Simulation summary

CClN (space group Imm2) | LDA | mean atomic volume 19 A^3/atom [observed: CClN (Pmmn): volume = 21.63 Å³/atom (diffraction)]
germanium(II) fluoride (GeF2) (space group Pnma) | HSE06 | calculated smallest direct gap 5.50 eV | calculated E_gap with SO coupling 5.20 eV